Benchmark for wulfenite (PbMoO4) (I41/a)

Entropy at 300 K
- calculated, PET-OMAD-S (machine-learned potential): 162.9 J/(K mol PbMoO4)
- calculated, DFT (PBEsol): 159.4 J/(K mol PbMoO4)
- measured: 166.1 J/(mol K) (standard entropy, wulfenite, 298.15 K)

C13
- calculated, MS2: 54.6 GPa
- calculated, r2SCAN meta-GGA: 54.5 GPa
- calculated, DFT-LDA: 59.8 GPa
- calculated, DFT (PBE): 48.1 GPa
- calculated, revTPSS: 50.9 GPa
- calculated, PBE+U: 47.9 GPa
- calculated, HSEsol: 56.1 GPa
- calculated, PBE0: 51.6 GPa
- calculated, BEEF-vdW: 43.2 GPa
- calculated, B3LYP: 49 GPa
- calculated, DFT (PBEsol): 54 GPa
- calculated, rVV10: 54.7 GPa
- calculated, HSE06 hybrid DFT: 50.9 GPa
- calculated, r2SCANh: 55.5 GPa
- measured: 52 GPa (single crystal)

Highest zone-center phonon (calculated without LO-TO splitting)
- calculated, revPBE: 851 cm⁻¹
- calculated, HSEsol: 926 cm⁻¹
- calculated, DFT-LDA: 876 cm⁻¹
- calculated, PET-OMAD, harmonic, on a structure that the potential relaxed and DFT didn't: 849 cm⁻¹
- calculated, HSE06 hybrid DFT: 919 cm⁻¹
- calculated, PBE0: 921 cm⁻¹
- calculated, LAK: 880 cm⁻¹
- calculated, DFT (PBEsol): 867 cm⁻¹
- calculated, optB86b-vdW: 857 cm⁻¹
- calculated, r2SCAN meta-GGA: 884 cm⁻¹
- calculated, BEEF-vdW: 848 cm⁻¹
- calculated, DFT (PBE): 856 cm⁻¹
- calculated, B3LYP: 898 cm⁻¹
- calculated, r2SCAN, harmonic: 884 cm⁻¹
- measured: 876 cm⁻¹ (tetragonal wulfenite, powder, Raman spectroscopy)

C12
- calculated, rev-vdW-DF2: 67.2 GPa
- calculated, revPBE: 54.5 GPa
- calculated, DFT (PBE): 58.6 GPa
- calculated, revTPSS: 65.7 GPa
- calculated, LAK: 72.1 GPa
- calculated, r2SCAN meta-GGA: 70.9 GPa
- calculated, vdW-DF2: 57.7 GPa
- calculated, DFT-LDA: 83.2 GPa
- calculated, PBE0: 66.3 GPa
- calculated, DFT (PBEsol): 69.99 GPa
- calculated, HSE06 hybrid DFT: 65.3 GPa
- calculated, r2SCANh: 72.4 GPa
- calculated, r2SCAN+rVV10: 76.6 GPa
- calculated, AM05: 62 GPa
- measured: 68 GPa (wulfenite, 298 K)
- measured: 63 GPa (wulfenite, single crystal, 298 K)
- measured: 61.9 GPa (single crystal)
- measured: 68.3 GPa (single crystal)

Heat capacity at 300 K
- calculated, PET-OMAD-S (machine-learned potential): 121.5 J/(K mol PbMoO4)
- calculated, DFT (PBEsol): 120.7 J/(K mol PbMoO4)
- calculated, PBEsol, quasi-harmonic to first order, at constant pressure, with the electrons' part, if any: 121.2 J/(K mol PbMoO4)
- measured: 119 J/(mol K) (heat capacity, 298.15 K, adiabatic calorimetry)
- measured: 119.7 J/(mol K) (heat capacity, 298.15 K, evaluated compilation)
- measured: 120 J/(mol K) (heat capacity)

Grüneisen parameter at 300 K
- calculated, DFT (PBEsol): 1.573
- calculated, PET-OMAD-S (machine-learned potential): 1.512
- calculated, PBEsol, quasi-harmonic to first order: 1.72
- measured: 1.393 (298 K, Hill average from single-crystal elastic constants, ultrasonic pulse)

Formation energy
- calculated, r2SCAN meta-GGA: -1.974 eV/atom
- calculated, HSE06 hybrid DFT: -1.777 eV/atom
- calculated, DFT-LDA: -2.07 eV/atom
- calculated, the RPA on formation and cohesion (on r2SCAN's orbitals): -1.84 eV/atom
- calculated, vdW-DF3-opt2: -1.974 eV/atom
- calculated, DFT (PBE): -1.839 eV/atom
- calculated, LAK: -2.188 eV/atom
- calculated, RPBE: -1.74 eV/atom
- calculated, r2SCAN0: -1.888 eV/atom
- calculated, DFT (PBEsol): -1.869 eV/atom
- calculated, PBE0: -1.794 eV/atom
- calculated, r2SCAN+U: -1.881 eV/atom
- calculated, HSE06+D3: -1.772 eV/atom
- calculated, vdW-DF2: -2.187 eV/atom
- measured: -1053.1 kJ/mol, or -1.8191 eV/atom (formation enthalpy, tetragonal, 298 K)

Shear modulus
- calculated, DFT-LDA: 27.8 GPa
- calculated, rev-vdW-DF2: 26.5 GPa
- calculated, HSE06 hybrid DFT: 23.4 GPa
- calculated, r2SCAN meta-GGA: 26 GPa
- calculated, MS2: 26.4 GPa
- calculated, DFT (PBEsol): 26.55 GPa
- calculated, HSEsol: 27.2 GPa
- calculated, PBE0: 23.8 GPa
- calculated, r2SCAN+rVV10: 28 GPa
- calculated, r2SCAN0: 26 GPa
- calculated, DFT (PBE): 22.7 GPa
- calculated, revTPSS: 25.3 GPa
- calculated, BLYP: 20.1 GPa
- calculated, r2SCANh: 26.3 GPa
- measured: 24.5 GPa (wulfenite, single crystal, 298 K, isotropic average)
- measured: 25.05 GPa (298 K, Hill average from single-crystal elastic constants, ultrasonic pulse)
- measured: 24 GPa

Longitudinal speed of sound
- calculated, DFT (PBEsol): 3.99 km/s
- calculated, r2SCAN meta-GGA: 4.03 km/s
- calculated, PET-OMAD-S (machine-learned potential): 3.859 km/s
- calculated, PET-OMat-S (machine-learned potential): 3.84 km/s
- measured: 3.75 km/s
- measured: 3.66 km/s
- measured: 3.83 km/s (298 K)
- measured: 3.74 km/s

Lattice constant a
- calculated, DFT (PBE): 5.509 Å
- calculated, rev-vdW-DF2: 5.464 Å
- calculated, r2SCAN+rVV10: 5.428 Å
- calculated, vdW-DF2: 5.589 Å
- calculated, BEEF-vdW: 5.54 Å
- calculated, DFT (PBEsol): 5.429 Å
- calculated, DFT-LDA: 5.371 Å
- calculated, PBE0: 5.466 Å
- calculated, vdW-DF-cx: 5.438 Å
- calculated, HSE06 hybrid DFT: 5.462 Å
- calculated, AM05: 5.452 Å
- calculated, r2SCAN meta-GGA: 5.455 Å
- calculated, B3LYP: 5.528 Å
- calculated, r2SCAN+D4: 5.463 Å
- measured: 5.412 Å (wulfenite)